{"formula": "antifluorite rubidium telluride", "case": "uniaxial [001] strain of -1%", "xc": "DFT (PBE)", "atomic volume [Å³/atom]": 52.7}
{"formula": "RbMnCrF6", "sg": "P42/mmc, No. 131", "xc": "DFT (PBE)", "atomic volume [Å³/atom]": 15.2}
{"formula": "fluorite-type NbH2", "sg": "Fm-3m", "xc": "DFT (PBE)", "atomic volume [Å³/atom]": 8.0, "experimental value": "volume = 7.92 Å³/atom (diffraction)"}
{"formula": "NaLiCl2", "sg": "P4/mmm", "xc": "DFT (PBEsol)", "atomic volume [Å³/atom]": 19.3}
{"formula": "TlAg3Te2", "sg": "P-1, No. 2", "xc": "r2SCAN+rVV10", "atomic volume [Å³/atom]": 26.3}
{"formula": "Ag3TeI", "sg": "Pmmn", "xc": "r2SCAN+rVV10", "atomic volume [Å³/atom]": 24.7}
{"formula": "Ba2NiUO6", "sg": "Fm-3m, No. 225", "xc": "r2SCAN+U", "atomic volume [Å³/atom]": 14.6}
{"formula": "Pr2ScRhO6", "sg": "Pmc21", "xc": "DFT (r2SCAN)", "atomic volume [Å³/atom]": 12.8}
{"formula": "MnWF5", "sg": "Cm, No. 8", "xc": "r2SCAN+U", "atomic volume [Å³/atom]": 14.2}
{"formula": "CsCuTiSe3", "sg": "Cmcm, No. 63", "xc": "DFT (r2SCAN)", "atomic volume [Å³/atom]": 25.4}
{"formula": "Na4BaBi2", "sg": "R3m, No. 160", "xc": "r2SCAN+rVV10", "atomic volume [Å³/atom]": 33.5}
{"formula": "rock-salt sodium fluoride", "sg": "Fm-3m, No. 225", "case": "under 1.5 GPa pressure", "xc": "PET-OMAD-S+D3(BJ) (machine-learned potential)", "atomic volume [Å³/atom]": 11.7, "experimental value": "NaF (Fm-3m) at ambient pressure: volume = 12.44 Å³/atom (303 K, diffraction)"}